Computed values

compound & space group & system & functional & result & lab value \\
\hline
WO2I2 & C2/c & - & r2SCAN+rVV10 & net spin moment 0.0 μ_B/atom & - \\
CsCl-type LiAg & Pm-3m & -1% biaxial strain in the (110) plane & DFT-LDA & atomic volume 14 Å3/atom & unstrained LiAg (Pm-3m): volume = 15.90 Å³/atom (diffraction) \\
rock-salt ThP & - & - & r²SCAN & Drude plasma frequency calculated with r2SCAN 5.66 eV; r2SCAN resistivity of a square wire of width 8 nm at room temperature 23.6 μΩ·cm; phonon contribution to the resistivity at 77 K (Ziman formula, r2SCAN meta-GGA) 2.32 μΩ·cm; r2SCAN relative temperature coefficient of the electron-phonon resistivity, d(ln ρ)/dT, at room temperature 0.36 % per K; Drude relaxation time at room temperature 10.9 fs; resistivity anisotropy ρ_max/ρ_min (r2SCAN) 1 & - \\
LiTiN2 & R-3m, No. 166 & - & r²SCAN & mass density 3.59 g/cm3; E_hull (compound itself excluded from the hull) 335 meV per atom; cohesive energy E_c 4.95 eV/atom; density of states at the Fermi level 0.44 per eV per atom & - \\
FeO & P42/mmc, No. 131 & - & r²SCAN & mass density 5.20 g/cm3; E_hull (compound itself excluded from the hull) 176 meV per atom; cohesive energy E_c 5.01 eV/atom; density of states at the Fermi level 0.34 per eV per atom & FeO (Fm-3m): density = 5870 kg/m³, cohesive energy = 932 kJ/mol (heats of formation) \\
YRh4B4 & P42/nmc, No. 137 & - & GGA-PBE & net spin moment 0.0 μ_B/atom & - \\
GaAlBP3 & P3m1, No. 156 & - & GGA-PBE & calculated VBM–CBM gap 0.9 eV & - \\
LiTl2YCl6 & R-3, No. 148 & - & r2SCAN+rVV10 & net spin moment 0.0 μ_B/atom & - \\
Cs3MgF5 & P63/mcm, No. 193 & no spin & r²SCAN & heat of formation -3.1 eV/atom & - \\
beta-GaO(OH) & Pmn21, No. 31 & - & r2SCAN+rVV10, for one domain at 0 K & absolute value of the piezoelectric charge constant d_33 along the c axis 6.5 pC/N & - \\
W2MoN3 & P-6m2, No. 187 & - & PET-MAD-S 1.6 (machine-learned potential) & lowest Γ-point phonon frequency excluding acoustic modes (imaginary reported as negative) 65.59 cm-1 & - \\
Sc3PS2Br2 & Immm, No. 71 & - & r2SCAN+rVV10 & net spin moment 0.0 μ_B/atom & - \\
δ-HfN & - & - & GGA-PBE & electronic DOS in a window of about ±0.4 eV centered on the Fermi energy 0.304 states/eV per atom & - \\
InBPSb & P3m1 & - & DFT-LDA & calculated VBM–CBM gap 0.3 eV & - \\
K2PtH6 & Fm-3m, No. 225 & - & r2SCANh & calculated direct gap E_g^dir 5.13 eV; mass density 3.48 g/cm3 & - \\
TlCu2Se2 & I4/mmm & - & r²SCAN & atomic volume 21 Å3/atom & - \\
Cs2HgAuF6 & I4/mmm, No. 139 & - & r²SCAN & mass density 6.48 g/cm3; E_hull (compound itself excluded from the hull) 50 meV per atom; cohesive energy E_c 3.09 eV/atom & - \\
GaSbBP3 & P3m1 & - & GGA-PBE & electronic DOS in a window of about ±0.2 eV centered on the Fermi energy 0.295 states/eV per atom & - \\
B2 HfRu & Pm-3m, No. 221 & - & r²SCAN & e-ph coupling constant 0.105; mean free path l_e of conduction electrons at room temperature 51.97 nm & - \\
Cs2PtTe2 & Immm, No. 71 & - & r2SCAN+rVV10 & net spin moment 0.0 μ_B/atom & - \\
K2Pd3Te4 & R-3m, No. 166 & - & r2SCAN, of the electrons alone & real part of the refractive index 2.860; birefringence magnitude 0.129 & - \\
RbPb2Ta3O10 & Amm2, No. 38 & - & r²SCAN & mass density 8.34 g/cm3; cohesive energy E_c 6.27 eV/atom & - \\
La5Sb3Br & P63/mcm & - & r2SCAN+rVV10 & mass density 6.96 g/cm3; E_hull (compound itself excluded from the hull) -39 meV per atom; cohesive energy E_c 4.90 eV/atom; density of states at the Fermi level 0.59 per eV per atom & - \\
Ga2SiO5 & Pnma, No. 62 & - & r²SCAN & heat of formation -2.4 eV/atom & - \\